Within r2SCAN with HSE06 band edges, a Zn monovacancy (V_Zn) in Be1 Se4 Zn3 (P-43m) (in the growth regime where the defect forms most readily) (remark: further charges may be stable) is found to have a charge-state +2 formation energy (EF at the VB maximum) of 1.81 eV, a charge-state 0 formation energy (EF at the VB maximum) of 2.19 eV, a charge-state -1 formation energy (EF at the VB maximum) of 2.47 eV and a charge-state -2 formation energy (EF at the VB maximum) of 3.60 eV.

Within r2SCAN shifted to the HSE06 gap, Na2ZrSiO5 (P21/c) is found to have an index of refraction at 589 nm approximately perpendicular to the bc-plane of 1.74, a refractive index at 589 nm at 3° to the c axis of 1.75 and a refractive index along the b axis at 589 nm of 1.77. As measured, Na2ZrSiO5 (phase not stated) has a refractive index of 1.741 (at 589 nm, least principal value).

As2 Ca1 Sr1 (P-62m) (600 K) was studied in r2SCAN+rVV10, where its κL along a equals 2.1 W/(m·K), its phonon thermal conductivity along b equals 2.1 W/(m·K) and its lattice thermal conductivity κl in the c direction equals 2.1 W/(m·K).

Within DFT-r2SCAN, Ga4 Ni3 (Ia-3d) is found to have a modulus of rigidity of 71.2 GPa, a Young's modulus of elasticity of 185 GPa, a Poisson's coefficient ν of 0.30, a mass density of 8.29 g/cm3, a bulk modulus −V(∂P/∂V) of 155 GPa and a universal anisotropy factor AU of 0.08.

Li1 Pa2 Rb3 Te6 (C2/m) was studied in r2SCAN+rVV10, where its total magnetic moment per atom equals 0.0 μB/atom.

Within DFT-r2SCAN, Mn2 O4 Se1 Sr2 (Pnma) is found to have a minimum Mn–O interatomic distance of 1.89 Å, a minimum Sr–O interatomic distance of 2.46 Å and a minimum Mn–Se interatomic distance of 2.73 Å.

Ba2PdPH (P21/m) was studied in r2SCAN+rVV10, where its heat of formation equals -0.9 eV/atom.

O8 Rb1 Ru2 Sr1 (C2/m) was studied in DFT-r2SCAN, where its Ru magnetic moment equals 0.58 Bohr magnetons.

Within DFT-r2SCAN, Ca2 Ge3 Pd4 Zn1 (P-4m2) is found to have a resistivity × MFP, worst axis of 19.8 ×10⁻¹⁶ Ω m².

Within DFT-HSE06, AgGaSeS (Cc) is found to have a computed electronic band gap of 1.8 eV. Experiment gives AgGaSeS (alloy, I-42d) a band gap of 2.33 eV (nanostructure, UV-vis absorption edge extrapolation).

Ag1 Au1 La2 (Pmn2_1) was studied in DFT-r2SCAN, where its bandwidth of hyperbolic dispersion equals 0.00 eV and its average interband ε₂ between 800 and 2500 nm equals 44.

Ge1 O4 Ti1 (Cmmm) was studied in DD-r2SCANH with spin-orbit coupling, where its computed electronic band gap equals 3.4 eV.